| Compound | Symmetry | System | Theory | Remark | Result | experiment |
|---|---|---|---|---|---|---|
| MgPt$_6$Bi | P4/mmm | neutral vacant Pt site (next to 4 Mg and 8 Pt), supercell size: 32 atoms | HSE06 | - | density of states within about 0.4 eV of the Fermi level 0.375 states/eV per atom | - |
| Zn$_3$Co | I4/mmm | - | r²SCAN | - | density of states within about 0.4 eV of the Fermi level 0.615 states/eV per atom | - |
| Ta$_6$Zn$_7$ | R$\bar{3}$m | Al replacing Zn (6-fold site), 14.3% Al substitution | PBEsol | - | density of states within about 0.4 eV of the Fermi level 0.475 states/eV per atom | - |
| RuI3 | P63/mcm | neutral I-on-Ru antisite, 24-atom cell | r2SCAN+D3(BJ) | - | density of states within about 0.4 eV of the Fermi level 0.679 states/eV per atom | - |
| Sc$_2$Pt$_9$Ni | P4/mmm | Ti replacing Sc, 1 out of 4 | PBEsol | - | density of states within about 0.4 eV of the Fermi level 0.965 states/eV per atom | - |
| Nb$_{17}$O$_{47}$ | P2/m | lattice fixed to that of W$_{17}$O$_{47}$ | PBEsol | - | density of states within about 0.4 eV of the Fermi level 0.502 states/eV per atom | - |
| Ag$_5$Al$_2$ | P$\bar{1}$ | Ga replacing Al, 1 out of 8 | HSEsol | - | density of states within about 0.4 eV of the Fermi level 0.238 states/eV per atom | - |
| Ca$_2$Co$_4$B$_4$ON | Cmmm | - | PBEsol+SOC | - | density of states within about 0.4 eV of the Fermi level 0.539 states/eV per atom | - |
| W$_3$CrCN$_3$ | P3m1 | neutral N interstitial, supercell size: 32 atoms | PBEsol | - | density of states within about 0.4 eV of the Fermi level 0.447 states/eV per atom | - |
| Mo$_5$Si$_3$ | C2/c | - | vdW-DF3-opt2 | - | density of states within about 0.4 eV of the Fermi level 0.662 states/eV per atom | - |
| InBi | F$\bar{4}$3m | - | PBEsol+D3(BJ) | - | density of states within about 0.4 eV of the Fermi level 0.139 states/eV per atom | - |
| FeSi | Pm$\bar{3}$m | - | r²SCAN | - | density of states within about 0.4 eV of the Fermi level 0.505 states/eV per atom; shear modulus (Hill average) 130.5 GPa; Young's modulus (Hill average) 336.8 GPa; elastic constant C11 510.8 GPa; elastic constant C12 146.8 GPa; elastic constant C44 104.2 GPa | FeSi (P213): shear modulus 116.5 GPa (ultrasonic interferometry with synchrotron X-rays), Young's modulus 310 GPa |
| NbIrCo$_4$ | F$\bar{4}$3m | neutral interstitial C atom, supercell size: 24 atoms | LDA | - | density of states within about 0.4 eV of the Fermi level 1.487 states/eV per atom; spin polarisation near the Fermi level -32.25 %; net spin moment of the cell 14.14 μB; largest spin moment on one atom 1.016 μB | - |
| Sr$_2$Au$_4$AlSn$_3$ | P$\bar{4}$m2 | neutral vacant Sr site, supercell size: 30 atoms | r2SCAN+SOC | - | density of states within about 0.4 eV of the Fermi level 0.407 states/eV per atom | - |
| D024 TiPd$_3$ | - | Nb replacing Ti (site 1 of 2), 1 out of 12 | rMS-RPBEl | - | density of states within about 0.4 eV of the Fermi level 0.446 states/eV per atom | - |
| Pd$_3$Cu$_5$ | Cmmm | neutral vacant Cu site (site 3 of 3), supercell size: 32 atoms | PBEsol | - | density of states within about 0.4 eV of the Fermi level 0.603 states/eV per atom | - |
| TiIr$_2$Al$_8$ | Immm | Pb replacing Al (next to 7 Al, 3 Ir and 1 Ti), 2.5% Pb substitution | r2SCAN+SOC | doubtful: the average over energy may be far from the value at the Fermi level itself, and can even change the other way | density of states within about 0.4 eV of the Fermi level 0.296 states/eV per atom | - |
| BaSbAs$_2$ | C2/m | In replacing Sb, 1 out of 8 | HSE06 | - | density of states within about 0.4 eV of the Fermi level 0.099 states/eV per atom | - |
| Sr$_3$Ta$_2$TiO$_9$ | P$\bar{3}$m1 | - | r²SCAN | - | density of states within about 0.4 eV of the Fermi level 0.234 states/eV per atom | - |
| Ag$_{10}$Te$_4$SeS | C2 | at 3 gigapascals | SOGGA11 | - | density of states within about 0.4 eV of the Fermi level 0.360 states/eV per atom | - |
| orthorhombic Ag$_3$Sn | - | - | AM05 | - | density of states within about 0.4 eV of the Fermi level 0.271 states/eV per atom | - |
| LaCoIn$_5$ | P4/mmm | Sr replacing La, 1 out of 4 | HSE06 | - | density of states within about 0.4 eV of the Fermi level 0.320 states/eV per atom | - |
| VW | Fd$\bar{3}$m | neutral interstitial C atom, supercell size: 32 atoms | PBEsol | - | density of states within about 0.4 eV of the Fermi level 0.824 states/eV per atom | - |
| Nb3Ru5B2 | P4/mbm | neutral Ru vacancy (4-fold site), 40-atom cell | HISS | - | density of states within about 0.4 eV of the Fermi level 0.164 states/eV per atom | - |